Q: What does r²SCAN give for Ti$_3$CoAl$_2$C [Fd$\bar{3}$m, #227]?
A: The ε$_2$^inter(0.5 eV) is 74, the ε$_2$^inter(0.75 eV) is 44, the ε$_2$^inter(1 eV) is 31, the ε$_2$^inter(1.25 eV) is 26, the ε$_2$^inter(1.5 eV) is 25 and the ε$_2$^inter(2 eV) is 18.

Task: estimate the r²SCAN result for Sr2NpVO6 [P21/c].
Answer: elastic stiffness constant C$_{46}$ 0.7 GPa

Q: What does r²SCAN give for Cs$_2$Mo$_3$O$_{10}$ [C2/c, #15]?
A: The E$_{form}$ is -2.22 eV per atom.
Measurements on it find a formation enthalpy of -3077 kJ/mol (monoclinic, powder, 298.15 K, solution calorimetry).

Q: What does r²SCAN give for RbInH4 [I41/a]?
A: The abs(C$_Q$) for In is 45.9 MHz, the highest zero-field quadrupole resonance frequency of the In nuclei is 7.64 MHz, the V$_{zz}$ at the H nucleus is 0.82 ×10²¹ V/m², the hydrogen electric field gradient (EFG) asymmetry parameter is 0.08, the abs(C$_Q$) for H is 0.057 MHz and the highest zero-field quadrupole resonance frequency of the H nuclei is 0.044 MHz.

Q: What does HSE give for KMn$_2$H$_7$ [Cmmm, #65]?
A: The theoretical VBM–CBM gap is 0.00 eV.

Task: estimate the r²SCAN result for CdZnSeS [R3m, #160] (at 300 kelvin).
Answer: frequency below which phonons contribute 50% of κ$_L$ 31 cm^-1 and frequency below which phonons contribute 90% of κ$_L$ 83 cm^-1

Task: estimate the r²SCAN result for La$_2$Mg$_{16}$Sn [R3m, #160].
Answer: V$_{zz}$ at the Sn nucleus -12.0 ×10²¹ V/m² and tin electric field gradient (EFG) asymmetry parameter 0.00

Task: estimate the r²SCAN result for CuAu3Al2 [Imma].
Answer: E$_{form}$ -0.26 eV per atom

Q: What does HSE give for K$_2$MnBr$_4$ [P2$_1$/m, #11]?
A: The theoretical minimum vertical gap between the valence and conduction bands is 4.88 eV.

Task: estimate the r²SCAN result for Pt$_2$Sc$_2$O$_7$ [Fd$\bar{3}$m, #227].
Answer: ρ 8.20 g/cm3, energy relative to the most stable decomposition products -57 meV/atom and cohesive energy 5.70 eV per atom

Q: What does r²SCAN+rVV10 give for Sr6As2PI3 [C2/m]?
A: The Bader volume averaged over Sr sites is 21.0 Å^3, the Bader volume averaged over As sites is 46.4 Å^3, the Bader volume averaged over P sites is 43.8 Å^3 and the Bader volume averaged over I sites is 52.5 Å^3.

Q: What does r²SCAN give for CaLaPt$_5$Ge$_2$ [P4/mmm, #123]?
A: The lightness (L*) is 83, the CIELAB red-green coordinate a* is 0.00, the b* value is 6 and the chroma (C*$_{ab}$) is 6.

Q: What does r²SCAN give for LaNiIr [Imma, #74]?
A: The ε$_2$^inter(0.5 eV) is 47, the ε$_2$^inter(0.75 eV) is 40, the ε$_2$^inter(1 eV) is 43, the ε$_2$^inter(1.25 eV) is 45, the ε$_2$^inter(1.5 eV) is 46 and the ε$_2$^inter(2 eV) is 20.

Q: What does r²SCAN shifted to the HSE06 gap give for RhVO4 [I41md]?
A: The theoretical optical absorption onset relative to E$_g$ is 0.39 eV, the E$_{onset}$ (direct absorption, α = 10/μm) is 1.96 eV, the linear absorption coefficient (direct transitions, 589 nm) is 38 per μm and the ideal PCE at 0.5 μm absorber thickness (direct transitions only) is 22.4 %.

Q: What does GGA-PBEsol give for LaAlGa$_2$O$_6$ [R$\bar{3}$, #148]?
A: The volume is 12.4 Å³ per atom.

Task: estimate the HSE result for BaLaGaO$_4$ [P2$_1$2$_1$2$_1$, #19].
Answer: theoretical minimum vertical gap between the valence and conduction bands 5.66 eV and theoretical SOC-corrected band gap 5.63 eV